DFT results

When the (331) face of half-Heusler HfIrSb (Hf termination above Ir, from the bulk band edges) is calculated with r2SCAN meta-GGA, the CBM depth below vacuum is 2.49 eV.
When V_O in perovskite LaTmO3 (4c site (0.45, 0.25, 0.62), most favorable growth conditions for this defect) is calculated with r2SCAN with HSE06 band edges (remark: further charges may be stable), the formation energy with the Fermi level at midgap is -0.18 eV.
We ran r2SCAN meta-GGA on Pd5Ag2Sb (No. 139) and found that its per-atom electron population of the occupied Pd(4d) states is 9.4, its occupied Pd 4d band centre relative to E_F is -2.72 eV, its per-atom electron population of the occupied Ag(4d) states is 9.8, its occupied Ag 4d band centre relative to E_F is -4.45 eV, its per-atom electron population of the occupied Sb(5s) states is 1.6 and its occupied Sb 5s band centre relative to E_F is -10.21 eV.
When Sr3AsN (No. 74) is calculated with r2SCAN+rVV10, the ⟨q_Bader⟩(Sr) is 1.37 e, the ⟨q_Bader⟩(As) is -2.07 e and the ⟨q_Bader⟩(N) is -2.04 e.
When holes in BaAu2Te2 (No. 141) is calculated with HSE06 with spin–orbit coupling, the peak τ-scaled power factor σS²/τ at 300 K is 7.5 ×10¹⁰ W/(m K² s), the peak τ-scaled power factor σS²/τ at 600 K is 21 ×10¹⁰ W/(m K² s) and the peak τ-scaled power factor σS²/τ at 900 K is 33 ×10¹⁰ W/(m K² s).
When Y2Ru5Al9 (No. 139) is calculated with r2SCAN meta-GGA, the N_4d(E_F) of Y in states/(eV·Y atom) is 0.15, the N_4d(E_F) of Ru in states/(eV·Ru atom) is 0.26 and the N_3p(E_F) of Al in states/(eV·Al atom) is 0.087.
We ran r2SCAN meta-GGA on Cs2NaRuF6 (No. 225) and found that its magnitude of e²qQ/h at the Na site is 0.669 MHz, its maximum sodium nuclear quadrupole resonance (NQR) frequency is 0.335 MHz, its EFG V_zz (Ru) is -23.6 ×10²¹ V/m², its (V_xx − V_yy)/V_zz at the Ru site is 0.00, its magnitude of e²qQ/h at the Ru site is 263 MHz and its maximum ruthenium nuclear quadrupole resonance (NQR) frequency is 78.9 MHz.
We ran r2SCAN meta-GGA on delafossite YbAgO2 and found that its square root of the per-axis mean-square displacement (MSD) of Ag at 298 K is 0.132 Å, its square root of the per-axis mean-square displacement (MSD) of Yb at 298 K is 0.074 Å and its square root of the per-axis mean-square displacement (MSD) of O at 298 K is 0.081 Å.
When In3GaO6 (No. 206) is calculated with r2SCAN meta-GGA, the m_e* (DOS) is 0.21 m0, the effective DOS N_c (T = 300 K) is 2.4e+18 cm⁻³, the energy of the next conduction band above the lowest one is 3.83 eV, the m_h* is 4.7 m0, the hole density-of-states effective mass is 12 m0 and the hole effective density of states (Nv) at 300 K is 1.1e+21 cm⁻³.
When the (110) face of pyrochlore Bi2Pt2O7 (2 O termination above BiPt, from the bulk band edges) is calculated with HSE06 hybrid DFT, the surface ionization potential (IP) is 5.95 eV.
We ran r2SCAN meta-GGA on Hf2Si (I4/mcm) and found that its K_0 is 148 GPa.
We ran r2SCAN-L on Zr3W2 (I4/mmm) and found that its computed VBM–CBM gap is 0.00 eV.
In experiments on RuAl (Pm-3m), the resistivity is 14.3 μΩ cm (polycrystal, 300 K, van der Pauw). We ran GGA-PBEsol on RuAl (No. 198) and found that its intrinsic resistivity at 300 K is 49.3 μΩ cm.
We ran r2SCAN meta-GGA on CrB4 (No. 58) and found that its wavelength of the dip in reflectivity is 540 nm and its reflectivity at the dip wavelength is 43 %.
We ran r2SCAN+rVV10 on RbLiMgPo2 (No. 119) and found that its energy above the convex hull is 0.0 meV/atom, its cohesive energy of the solid is 2.86 eV/atom, its density ρ is 5.29 g/cm^3 and its formation energy per atom including spin-orbit coupling is -0.936 eV/atom.
We ran HSE06 hybrid DFT on AgCu2NbSe4 (P-42m) and found that its computed VBM–CBM gap is 2.02 eV.
When C15 LaRh2 is calculated with r2SCAN meta-GGA, the ε′(633 nm) is -11 and the absorptive part ε_2 of the complex permittivity for 633 nm light is 25.
We ran DFT-LDA on InAg2Sb (No. 47) (remark: doubtful: it relaxed to a cell whose proportions differ from the given one's by over 8%) and found that its mean density of states in a window of roughly ±0.2 eV centred on E_F is 0.310 states/eV per atom and its mean carrier speed at the Fermi energy is 9.130 10⁵ m/s.
When CaMnO3 (No. 148) (evaluated at temperature T = 600 K) is calculated with r2SCAN+U, the 50% thermal conductivity accumulation frequency at 100 nm grain size is 96 cm^-1 and the 90% thermal conductivity accumulation frequency at 100 nm grain size is 288 cm^-1.
When La2Pt9Ga16 (No. 71) is calculated with r2SCAN meta-GGA, the per-atom electron population of the occupied Ga(4s) states is 1.1, the occupied Ga 4s band centre relative to E_F is -6.93 eV, the per-atom electron population of the occupied Ga(4p) states is 2.1 and the occupied Ga 4p band centre relative to E_F is -4.09 eV.
We ran r2SCAN+rVV10 on Pmmn Cu3Al(001) on P63/mmc MoSe2(0001) (remark: this method failed a lab check: work of separation) and found that its work of separation W_sep is 0.63 J m⁻².
We ran r2SCAN+rVV10 on Im-3m Na(110) on P-6m2 NbN(10-10), fit 3 and found that its work of separation W_sep is 1.42 J m⁻², its shortest distance across the interface is 2.36 Å and its contact potential difference V_CPD is -2.72 eV.
When La3SbN2 (Pmmn) (at 600 K) is calculated with r2SCAN meta-GGA, the 50% thermal conductivity accumulation frequency at 100 nm grain size is 65 cm^-1 and the 90% thermal conductivity accumulation frequency at 100 nm grain size is 275 cm^-1.
We ran MACE-MPA-0 (machine-learned potential) on the (10-10) face of CaCuBi (No. 186) (thickness t = 4.0 Å) and found that its surface energy per unit area is 0.64 J m⁻².
We ran GGA-PBEsol on Ge2TeS2 (No. 9) and found that its low-frequency dielectric constant is 12.0.
We ran r2SCAN meta-GGA on K3BiO4 (No. 2) and found that its per-atom electron population of the occupied O(2p) states is 5.1 and its occupied O 2p band center relative to the valence band maximum is -1.17 eV.
We ran r2SCAN+rVV10 on ScTiSbO6 (Pna21) and found that its density ρ is 5.10 g/cm^3, its E_compound − E_competing phases is 2 meV/atom and its cohesive energy of the solid is 6.10 eV/atom.
When the (001) face of NdFe2Ge2 (No. 139) is calculated with r2SCAN meta-GGA, the surface energy per unit area is 1.50 J m⁻².
We ran GGA-PBEsol on SrCa5P3At3 (No. 8) (under 6 GPa pressure) and found that its lowest optical-branch frequency at the BZ center (negative for an imaginary mode) is 60.70 cm^-1, its one-third of the trace of the high-frequency dielectric tensor is 7.327 and its static refractive index n(0) averaged over directions is 2.707.
We ran r2SCAN meta-GGA on In substituting for Cu in Sr2CuSi2O7 (P-421m) (1 in 4) and found that its ΔE_sub is -1.90 eV.
When BaPbSn (No. 11) is calculated with r2SCAN+rVV10, the rigidity modulus is 20 GPa and the modulus of elasticity is 51 GPa.
When the (001) surface of Cs2WO3(TeO3) (Pnma) is calculated with r2SCAN meta-GGA, the surface ionization potential (IP) is 5.69 eV.